First-principles data

With PBEsol+DMFT, we obtain for N2NbZr [#12] a calculated band gap of 0.00 eV.
Calculations on Ag2Bi3LiS6 [#12] with HSE06 yield a calculated band gap of 1.20 eV.
With HSE12s, we obtain for Ag2Al8RhTi [#89] (in the TiRhCu2Al8 lattice) a calculated band gap of 0.00 eV.
Calculations on Cr3Li2O8W [#9] with r2SCAN+U yield a calculated band gap of 1.44 eV.
Calculations on ClH2HgN [#51] with HSE06+D3 yield a calculated band gap of 3.87 eV.
Calculations on RbNa2ScBr6 [R3] with HSE06 yield a calculated band gap of 4.79 eV.
With HSEsol, we obtain for F3Np [#176] a calculated band gap of 3.35 eV.
With HSE06+D3, we obtain for holmium orthoferrite (FeHoO3) (remark: 4f levels left out) a calculated band gap of 3.63 eV. Experimentally, it has a band gap of 2.07 eV (orthorhombic GdFeO3-type perovskite, powder, 300 K, UV-Vis-NIR absorption).
Calculations on BiO3Sc [#161] with GW (G0W0 from r2SCAN) yield a calculated band gap of 4.57 eV.
With r2SCAN, we obtain for BiLa6O12 [#148] a calculated band gap of 0.00 eV.
Calculations on YNiRhSn [F-43m] with HSE06 yield a calculated band gap of 0.00 eV.
With M05-2X, we obtain for B2BaHfO6 [#148] (-1% axial strain in the [11-20] direction) a calculated band gap of 9.77 eV.